Computed values

With DFT (PBEsol), we obtain for α-titanium (P6₃/mmc, hexagonal) an atomic volume of 17 Å³ per atom. As measured, it has a volume of 17.66 Å³/atom (diffraction). Calculations on RbSb₂O₃Br (R3m, rhombohedral) with HSE06 hybrid DFT yield a computed E_gap of 4.0 eV. With r2SCAN, on the structure from r2SCAN+rVV10, of the electrons alone, at long wavelengths, we obtain for SbAsO₃ (C2/c, monoclinic) a refractive index n (r2SCAN) of 2.035 and a Δn (r2SCAN) of 0.206. With DFT (PBEsol), we obtain for NbGa3 (I4/mmm) an atomic volume of 15 Å³ per atom. Experimentally, it has a volume of 15.65 Å³/atom (293 K, diffraction). Calculations on Li2SiO3 (Ama2) with r2SCAN+rVV10 yield a net spin moment of 0.0 μB/atom. With HSE06 hybrid DFT, we obtain for rutile MgF2 (P42/mnm) (at 6 GPa) a computed E_gap of 9.8 eV. Experimentally, MgF2 (P42/mnm) at ambient pressure has a band gap of 12.0 eV. Calculations on W3Al (Immm) (+3.6% uniaxial strain along [001]) with EAM (force field) yield an energy difference ΔE with respect to the unstrained lattice of 18.54 meV/atom and an axial stress under uniaxial loading (tensile positive) of 10.14 GPa. With r2SCAN meta-GGA, we obtain for K₂Ir₄BP₃ (P4mm, tetragonal) a D_calc of 8.06 g/cm3, an E_compound − E_competing phases of 24 meV/atom, a cohesive energy of the solid of 5.26 eV/atom and a DOS at the Fermi level of 0.33 per eV per atom. Calculations on SrNiAsH₂ (P6₃/mmc, hexagonal) with r2SCAN meta-GGA yield a r2SCAN plasma frequency of 4.37 eV, an electrical resistivity of a square nanowire 8 nm wide at room temperature (r2SCAN) of 29.3 uOhm cm, a ρ_ph(77 K) from Ziman's formula with r2SCAN of 2.61 uOhm cm, a temperature coefficient of the phonon-limited resistivity at room temperature of 0.40 % per K, a τ_Drude (300 K, r2SCAN) of 15.0 fs and a maximum-to-minimum directional resistivity ratio from the r²SCAN functional of 1.03. With r2SCAN meta-GGA, we obtain for LiCu₃ZrS₄ (P4̄3m, cubic) a D_calc of 3.95 g/cm3 and a cohesive energy of the solid of 4.36 eV/atom. Calculations on LiCo₂AuO₄ (P3̄m1, trigonal) (temperature: 300) with Boltzmann equation in r2SCAN+U yield an average lattice thermal conductivity at room temperature from the Boltzmann transport equation with r2SCAN+U of 30.24 W m-1 K-1. Calculations on lanthanum zirconium oxide pyrochlore with HSE06 hybrid DFT yield a computed smallest direct band-gap energy E_g,dir of 5.60 eV.